Within PBEsol, tetragonal Hg1 Li1 Rb1 Te2 [I-4m2, no. 119] is found to have a lowest optical-branch frequency at the BZ center (negative for an imaginary mode) of 45.24 cm⁻¹.
Within r2SCAN, monoclinic Ag1 Hf1 Rb1 S3 [P2_1/m, no. 11] is found to have a nearest-neighbour Ag–S distance of 2.48 Å, a nearest-neighbour Hf–S distance of 2.50 Å and a nearest-neighbour Rb–S distance of 3.33 Å.
Within r2SCAN, hexagonal Bi2 Hf6 Pd1 [P-62m, no. 189] is found to have a small-sphere absorption in water over the 400–700 nm range of 14 μm²/μm³ and a small-sphere absorption in water over the 700–1350 nm range of 4.1 μm²/μm³.
orthorhombic Be31 Fe1 O32 [Fmm2, no. 42] was studied in r2SCAN (remark: the magnetic order is undecided), where its net magnetization equals 0.06 μB/atom.
Within r2SCAN, SrY2O4 [Cmcm] is found to have a modulus of rigidity of 63.2 GPa, a Young's modulus E of 163 GPa, a Poisson's ratio σ of 0.29, a volumetric mass density of 5.26 g cm⁻³, a B of 128 GPa and an elastic anisotropy (universal index) of 0.77. Experiment gives SrY2O4 (Pnma) a shear modulus of 64 GPa (polycrystal, 99% dense, ultrasonic pulse-echo), a Young's modulus of 162 GPa (polycrystal, 298 K, 98.8% dense, ultrasonic pulse-echo) and a density of 5.28 g/cm³ (ceramic, 298 K, bulk density of sintered sample, 98.8% dense).
monoclinic O4 Pd1 Se1 [C2/c, no. 15] was studied in r2SCAN, where its modulus of rigidity equals 12.2 GPa, its Young's modulus E equals 30.8 GPa, its Poisson's ratio σ equals 0.26, its volumetric mass density equals 4.49 g cm⁻³, its B equals 13.8 GPa and its elastic anisotropy (universal index) equals 16.
Within r2SCAN, orthorhombic Cu1 Sc6 Zn5 [Cmmm, no. 65] is found to have an electric field gradient V_zz at Cu of -0.36 ×10²¹ V/m², a Cu quadrupolar asymmetry parameter η_Q of 0.14, an absolute value of the nuclear quadrupole coupling constant of copper of 1.92 MHz and a Cu NQR frequency ν_NQR (highest line) of 0.965 MHz.
orthorhombic Bi2 S2 Se1 [Immm, no. 71] was studied in r2SCAN+D4 (remark: doubtful), where its conduction-band effective mass equals 0.19 mₑ.
Within r2SCAN+U, triclinic Cr1 Na2 O24 P6 Ti3 [P1, no. 1] is found to have a μ_0M_s of 0.052 T.
monoclinic Br5 Ca1 Co1 Rb1 [C2/c, no. 15] was studied in r2SCAN+U+rVV10, where its net magnetization equals 0.00 μB/atom.
monoclinic Li1 O3 Ru1 [P2_1/c, no. 14] was studied in PBEsol, where its formation energy equals -1.23 eV atom⁻¹.
Electrons in monoclinic Ag1 Al1 S1 Te1 [Cc, no. 9] was studied in HSE06 with spin–orbit coupling, where its S (900 K, doping 1e+18 cm⁻³) equals -427 μV K⁻¹, its S (900 K, doping 1e+19 cm⁻³) equals -236 μV K⁻¹ and its S (900 K, doping 1e+20 cm⁻³) equals -100 μV K⁻¹.
Within r2SCAN, tetragonal Hf3 Mg1 Ru4 [P4/mmm, no. 123] is found to have a perceptual lightness L* of 74, a redness (a*) of 2, a b* (CIELAB color) of 3 and a C* (CIELAB color) of 3.
monoclinic O5 Sc5 Si1 [C2/m, no. 12] was studied in r2SCAN, where its ħω_p equals 2.64 eV, its rms Fermi velocity ⟨v_F²⟩^(1/2) equals 4.63 ×10⁵ m/s, its resistivity–mean free path product (ρλ) equals 33.6 ×10⁻¹⁶ Ω m², its minimum unscreened plasma frequency equals 1.51 eV, its max. plasma freq. equals 3.93 eV and its ρ_0λ along the best axis equals 16.0 ×10⁻¹⁶ Ω m².
monoclinic F4 Fe1 Nb1 O2 [C2, no. 5] was studied in r2SCAN+U+rVV10, where its computed smallest direct gap equals 3.04 eV.
orthorhombic Ag1 Au1 Sn8 [C222, no. 21] (+2% (100) biaxial strain, out-of-plane dimension fixed) was studied in PET-OMat-S (machine-learned potential) (remark: without LO-TO splitting), where its highest Γ-point phonon frequency equals 119 cm⁻¹.
Within r2SCAN+rVV10, monoclinic Br1 Co1 Te1 [P2_1/m, no. 11] is found to have a conduction-band effective mass of 0.55 mₑ.
Within rVV10, tetragonal Cu1 F1 [I4/mmm, no. 139] is found to have a V/N of 12.2 Å^3/atom.
orthorhombic Fe1 Ge4 Ni1 Y2 [Amm2, no. 38] was studied in PBEsol (remark: without LO-TO splitting), where its highest Γ-point phonon frequency equals 335 cm⁻¹.
Within r2SCAN+U, monoclinic B4 Ga3 O12 Pu1 [C2, no. 5] is found to have a μ_0M_s of 0.30 T.
The boron-magnesium pair (B_Al–Mg_Al) in 2H-AlN was studied in r2SCAN, where its energy of the lowest-lying structure found with net charge -1 and pair distance 4.37 Å, referenced to the closest pair equals 0.12 eV.
Electrons in Ga2MoO6 [P42/mnm] was studied in HSE06 with spin–orbit coupling, where its maximum PF/τ at 300 K equals 4.3 ×10¹⁰ W/(m K² s), its maximum PF/τ at 600 K equals 12 ×10¹⁰ W/(m K² s) and its maximum PF/τ at 900 K equals 21 ×10¹⁰ W/(m K² s).
Within r2SCAN+rVV10, orthorhombic C8H12MnN2O4S [Pmc2_1, no. 26] is found to have an electric field gradient V_zz at N of -7.25 ×10²¹ V/m², a N quadrupolar asymmetry parameter η_Q of 0.32, an absolute value of the nuclear quadrupole coupling constant of nitrogen of 3.58 MHz, a N NQR frequency ν_NQR (highest line) of 2.98 MHz, an electric field gradient V_zz at Mn of 2.44 ×10²¹ V/m² and a Mn quadrupolar asymmetry parameter η_Q of 0.81.
Within r2SCAN+U, monoclinic Cr1 Cs1 O8 P2 [C2/m, no. 12] is found to have a N(E_F) of 0.20 per eV per atom.
A germanium atom occupying a gallium lattice site (Ge_Ga) (next to 1 In and 3 Se) in rhombohedral Ga1 In1 S1 Se1 [R3m, no. 160] (1/8 substitution) was studied in r2SCAN+D3(BJ)-ATM (remark: doubtful: the moment doesn't fit the electron count, so bands are partly filled on this k-mesh), where its net spin magnetization integrated over the cell equals 0.703 μB and its maximum site-projected spin moment equals 0.105 μB.
rhombohedral Au2 Pt7 Y3 [R-3m, no. 166] was studied in r2SCAN, where its Y 4d contribution to N(E_F) in states per eV per Y atom equals 0.47, its Pt 5d contribution to N(E_F) in states per eV per Pt atom equals 0.45 and its Au 5d contribution to N(E_F) in states per eV per Au atom equals 0.098.
NaSe [P63/mmc] was studied in PET-OMAD-S (machine-learned potential), where its V/N equals 24.7 Å^3/atom.
Within r2SCAN+D4, YBiAlTe3 [P-3m1] is found to have a volumetric mass density of 5.61 g cm⁻³ and a ΔE vs. competing phases of 70 meV atom⁻¹.
Within r2SCAN, monoclinic Co1 Ni2 Sc8 [C2/m, no. 12] is found to have an elastic constant C44 of 33.8 GPa, an elastic constant C55 of 26.9 GPa, an elastic constant C66 of 33.8 GPa, an elastic constant C15 of -0.7 GPa, an elastic constant C25 of 2.1 GPa and an elastic constant C35 of -4.4 GPa.
An aluminum atom occupying a magnesium lattice site (Al_Mg) in brannerite-type MgV2O6 (in the growth limit that most favours this defect) was studied in r2SCAN with HSE06 band edges (remark: further charges may be stable), where its defect formation energy at mid-gap equals 0.07 eV.
Within PBEsol, orthorhombic H3 Na2 Rb1 [Immm, no. 71] (fixed CsNa2H3 cell) is found to have a lowest optical-branch frequency at the BZ center (negative for an imaginary mode) of 65.74 cm⁻¹, an average high-frequency dielectric constant of 3.056 and a n_avg (long-wavelength limit, mean over directions) of 1.748.
tetragonal Ge1 Mn1 P2 [I-42d, no. 122] was studied in vdW-DF2 (remark: in its own antiferromagnetic order), where its net magnetization equals 0.00 μB/atom.